First-principles data

Within r2SCAN, BaCeN2 (space group P63/mmc) is found to have a volume of 18.4 Å³ per atom.
Within r2SCAN, AgGaO2 (space group Pna21) is found to have a volume of 13.6 Å³ per atom. As measured, AgGaO2 (Pna21) has a volume of 13.59 Å³/atom (293 K, diffraction).
Within r2SCAN, Ru4AlSi3 (space group R3) is found to have a volume of 13.1 Å³ per atom.
La2NiI (space group Pnma) was studied in r²SCAN+rVV10, where its volume equals 29.8 Å³ per atom.
Li3AlF6 (space group C2/m) was studied in r2SCAN, where its volume equals 9.5 Å³ per atom.
Within PBE+U, Eu2Fe15Al2C3 (space group R-3m) is found to have a volume of 12.6 Å³ per atom.
Within PBE, PtAu (space group P4/mmm) is found to have a volume of 16.7 Å³ per atom.
Li5BiI2 (space group R3m) was studied in r²SCAN+rVV10, where its volume equals 27.4 Å³ per atom.
NaCl-type CdSe was studied in r2SCAN, where its volume equals 23.0 Å³ per atom. Measurements on CdSe (P63mc) find a volume of 28.05 Å³/atom (diffraction).
Within GFN1-xTB (tight binding), luzonite-type In0.25Ga0.75P (space group P-43m) is found to have a volume of 23.1 Å³ per atom.
Within r2SCAN, Ti2VB4C (space group P63/mmc) is found to have a volume of 8.6 Å³ per atom.
Within PBE, Hf2Au (space group I4/mmm) is found to have a volume of 20.7 Å³ per atom. Measurements on it find a volume of 20.19 Å³/atom (diffraction).
Li2Al (space group Cmcm) was studied in r2SCAN, where its volume equals 16.7 Å³ per atom.
Within PET-OMAD-S (machine-learned potential), KO3Cl phase II is found to have a volume of 16.9 Å³ per atom. When KO3Cl (P21/m) is measured, the volume is 17.05 Å³/atom (diffraction).
Within PBE, alpha-Zr is found to have a volume of 23.7 Å³ per atom. As measured, it has a volume of 23.28 Å³/atom (diffraction).
Within PBE+D4, zinc-blende CdS is found to have a volume of 25.2 Å³ per atom. Experiment gives it a volume of 24.81 Å³/atom (diffraction).